Computed values

Within r2SCAN, W<sub>2</sub>IrB<sub>2</sub> (space group Immm, No. 71) is found to have a volume per atom of 11.3 Å^3/atom.

Within PET-MAD-S 1.6 (machine-learned potential), KSn<sub>2</sub>As<sub>2</sub> (space group R-3m, No. 166) is found to have a formation energy per atom of -0.35 eV per atom.

Within r2SCAN, He<sub>i</sub> in RbLaZr<sub>7</sub>O<sub>16</sub> (space group R3, No. 146) is found to have a change in total magnetization of the cell upon insertion of one He atom of 0.00 μ_B.

Nb<sub>2</sub>RuNi (space group P4/mmm, No. 123) (in the W<sub>2</sub>RuNi lattice) was studied in r2SCAN+rVV10, where its N(E) within ~0.2 eV of E<sub>F</sub> equals 0.762 states/eV per atom, its ⟨v<sub>F</sub>⟩ equals 5.783 10⁵ m/s and its maximum spin magnetic moment on a single atom equals 0.000 μ_B.

Within PBEsol, β-Zn<sub>2</sub>P<sub>2</sub>O<sub>7</sub> (space group C2/m, No. 12) is found to have a lowest zone-center optical phonon frequency (negative if imaginary) of 73.51 cm^-1.

Within r2SCAN, NpAu<sub>2</sub>Si<sub>2</sub> (space group I4/mmm, No. 139) is found to have a colour parameter L* of 76, a CIE a* of -2, a CIELAB b* of 2 and a CIELAB chroma C* of 3.

Zr<sub>8</sub>S<sub>13</sub>Cl (space group R3, No. 146) was studied in r2SCAN, where its formation energy per atom equals -1.85 eV per atom.

Within r2SCAN+SOC, hole transport in kotoite (Mg<sub>3</sub>(BO<sub>3</sub>)<sub>2</sub>) is found to have a Seebeck coefficient S at T = 600 K and doping concentration 1e+18 cm⁻³ of 854 uV/K, a Seebeck coefficient S at T = 600 K and doping concentration 1e+19 cm⁻³ of 655 uV/K, a Seebeck coefficient S at T = 600 K and doping concentration 1e+20 cm⁻³ of 457 uV/K and a Seebeck coefficient S at T = 600 K and doping concentration 1e+21 cm⁻³ of 262 uV/K.

Within r2SCAN+rVV10 with HSE06 band edges, hafnium oxide (010) (Pbca) deposited on monoclinic HZO(001) [ferroelectric hafnia (100)] is found to have a valence band discontinuity ΔE<sub>v</sub> (positive if higher in HfO<sub>2</sub>) of -0.24 eV and a conduction band discontinuity ΔE<sub>c</sub> (positive if higher in HfO<sub>2</sub>) of 0.05 eV.

Within r2SCAN, Sr<sub>2</sub>Al<sub>2</sub>Ge<sub>3</sub> (space group C2/m, No. 12) is found to have a d<sub>NN</sub>(Ge–Ge) of 2.44 Å, a distance between the nearest aluminum and germanium atoms of 2.56 Å and a distance between the nearest strontium and germanium atoms of 3.13 Å.

Within r2SCAN+SOC, negative charge carriers (e⁻) in Y<sub>3</sub>In<sub>3</sub>TiS<sub>8</sub> (space group R-3m, No. 166) (remark: The undoped crystal's own electrons and holes change the coefficient by 10 μV/K or more up to 10²⁰ per cm³ at 300 K, up to 10²⁰ at 600 K and up to 10²¹ at 900 K, and the second set's often at heavier doping and lower temperature too. Those values, of which some even have their sign reversed, hang on the gap, and on giving electrons and holes the same relaxation time. r2SCAN usually makes a gap too narrow. HSE06 gives these bands a gap of 0.30 eV) is found to have a Seebeck coefficient S at T = 600 K and doping concentration 1e+18 cm⁻³ of 63 uV/K, a Seebeck coefficient S at T = 600 K and doping concentration 1e+19 cm⁻³ of 48 uV/K, a Seebeck coefficient S at T = 600 K and doping concentration 1e+20 cm⁻³ of -96 uV/K and a Seebeck coefficient S at T = 600 K and doping concentration 1e+21 cm⁻³ of -104 uV/K.

Within r2SCAN with the coupling to phonons, Sc<sub>3</sub>MgC<sub>4</sub> (space group Immm, No. 71) (spin-orbit: if heavy) is found to have a γ (r2SCAN, with SOC correction if any) of 5.86 mJ/(mol K²).

ScTaO4 (space group C2/c) was studied in HSE06, where its calculated direct gap E<sub>g</sub>^dir equals 5.57 eV, its calculated E<sub>gap</sub> with SO coupling equals 5.43 eV and its calculated direct gap E<sub>g</sub>,dir with spin-orbit coupling included equals 5.57 eV.

Within r2SCAN, Mn2Pt3Ga (space group C2/m) is found to have a bare plasma frequency ω<sub>pl</sub> of 4.73 eV, an rms electron group velocity at E<sub>F</sub> of 7.19 ×10⁵ m/s, a ρλ of 16.7 ×10⁻¹⁶ Ω m², a smallest principal plasma frequency of 3.49 eV, a highest plasma frequency ω<sub>p</sub> in any direction of 6.42 eV and a best-axis ρλ of 9.33 ×10⁻¹⁶ Ω m².

Within r2SCAN, La2MnO2Se2 (space group Cmc21) is found to have a number of electrons in occupied 5d states per La atom of 1.3, a La 5d-band center vs. VBM (occupied states) of -3.32 eV, a number of electrons in occupied 4f states per La atom of 0.2, a La 4f-band center vs. VBM (occupied states) of -2.48 eV, a number of electrons in occupied 3d states per Mn atom of 5.3 and a Mn 3d-band center vs. VBM (occupied states) of -2.72 eV.

Ga<sub>3</sub>AsTe<sub>2</sub>Se (space group Cm, No. 8) was studied in HSE06+SOC, where its intrinsic Seebeck coefficient at 900 K equals -449 uV/K.

TiTaNb<sub>3</sub> (space group Fmm2, No. 42) was studied in mBEEF, where its calculated E<sub>g</sub> equals 0.00 eV.

LaNi<sub>2</sub>Rh<sub>3</sub> (space group P6/mmm, No. 191) was studied in r2SCAN, where its worst-axis ρ<sub>0λ</sub> equals 9.60 ×10⁻¹⁶ Ω m².

Cs<sub>3</sub>HS<sub>2</sub>O<sub>8</sub> (space group C2/m, No. 12) was studied in HSE06, where its calculated E<sub>g</sub> equals 7.24 eV.

Al(IO3)3 (space group P63) was studied in r2SCAN, where its electron Fröhlich parameter α<sub>e</sub> equals 1.86, its e⁻ polaron binding energy equals 126 meV, its electron polaron effective mass equals 1.2 m₀ and its mean energy of the longitudinal polar phonons equals 66 meV.

Within r2SCAN, Co<sub>2</sub>HfIn (space group P4/mmm, No. 123) is found to have a reflectance at 450 nm of 51 %, a reflectance at 550 nm of 50 %, a reflectance at 633 nm of 49 % and a reflectance at 650 nm of 48 %.

Ru<sub>2</sub>TiGe(100) (space group Fm-3m, No. 225) (terminated by a half layer of Ru over TiGe) was studied in r2SCAN, where its surface energy γ equals 2.85 J/m².

anatase (TiO<sub>2</sub>) (+1.6% strain along the [001] axis, no transverse cell relaxation) was studied in PBEsol, where its lowest zone-center optical phonon frequency (negative if imaginary) equals 128.7 cm^-1.

Within r2SCAN+U, AgMnPuO<sub>6</sub> (space group P-31c, No. 163) is found to have a magnitude of the spin contribution to the manganese magnetic moment in the presence of SOC of 2.61 μ_B, a magnitude of the spin contribution to the plutonium magnetic moment in the presence of SOC of 1.34 μ_B and a total m<sub>s</sub> (with SOC) of 3.94 μB per formula unit.

YPdP (space group F-43m) was studied in HSE06, where its CBM effective mass equals 0.41 m₀.

Mg<sub>3</sub>Si<sub>2</sub>O<sub>5</sub>(OH)<sub>4</sub> (space group P31m, No. 157) was studied in r2SCAN and r2SCAN+rVV10 (remark: signs depend on the cell's orientation), where its electronic part of the linear electro-optic coefficient r<sub>33</sub> equals 0.65 pm/V, its electronic part of the linear electro-optic coefficient r<sub>13</sub> equals 0.03 pm/V, its electronic part of the linear electro-optic coefficient r<sub>11</sub> equals 0.13 pm/V and its electronic part of the linear electro-optic coefficient r<sub>51</sub> equals 0.03 pm/V.

Ca<sub>2</sub>Pt<sub>6</sub>Sb (space group C2/m, No. 12) was studied in r2SCAN, where its ε<sub>2</sub>^inter(3 eV) equals 12 and its ε<sub>2</sub>^inter(5 eV) equals 5.9.

CeOs4P12 (space group Im-3) was studied in vdW-DF-cx, where its calculated E<sub>g</sub> equals 0.24 eV. Measurements on it find an optical gap of 0.3 eV (filled skutterudite, optical).

Within r2SCAN+rVV10, YScSe3 (space group R3) (at 300 K) is found to have a phonon frequency at which cumulative κ<sub>lat</sub> reaches 50% of the total of 39 cm^-1 and a phonon frequency at which cumulative κ<sub>lat</sub> reaches 90% of the total of 94 cm^-1.

Within PBE+U, scheelite-type CaMoO<sub>4</sub> (space group I4<sub>1</sub>/a, No. 88) (remark: without LO-TO splitting) is found to have a top zone-centre optical mode of 863 cm^-1. Experimentally, it has a highest zone-centre phonon of 880 cm⁻¹ (scheelite, powder, Raman).

V<sub>4</sub>CrRu (space group Cmmm, No. 65) was studied in r2SCAN, where its EFG V<sub>zz</sub> (Cr) equals -1.87 ×10²¹ V/m², its EFG asymmetry parameter η at the Cr site equals 0.22, its absolute value of eQV_zz/h at the chromium nucleus equals 6.79 MHz, its highest Cr NQR frequency equals 3.42 MHz, its EFG V<sub>zz</sub> (Ru) equals -1.15 ×10²¹ V/m² and its EFG asymmetry parameter η at the Ru site equals 0.99.

Within r2SCAN, La<sub>2</sub>Ag<sub>2</sub>GeSi (space group P3m1, No. 156) is found to have a C<sub>abs</sub>/V of a small sphere in water (400–700 nm) of 17 μm²/μm³ and a C<sub>abs</sub>/V of a small sphere in water (700–1350 nm) of 3.2 μm²/μm³.